Computed values

Task: estimate the r2SCAN result for cubic La₂Sn₂O₇ (lanthanum stannate) [Fd3̄m].
Answer: energy above the ground-state hull 0.0 meV per atom, cohesive energy per atom 5.93 eV atom⁻¹, calculated density 6.75 g/cc and ΔH_f (incl. SOC) -2.809 eV atom⁻¹
In the lab, it shows a formation enthalpy of -3091 kJ/mol (drop solution calorimetry with the oxides' enthalpies).

Q: What does r2SCAN+rVV10 give for monoclinic AuSbSe [Pc]?
A: The energy above the ground-state hull is 47 meV per atom, the cohesive energy per atom is 3.23 eV atom⁻¹, the calculated density is 8.47 g/cc and the ΔH_f (incl. SOC) is -0.124 eV atom⁻¹.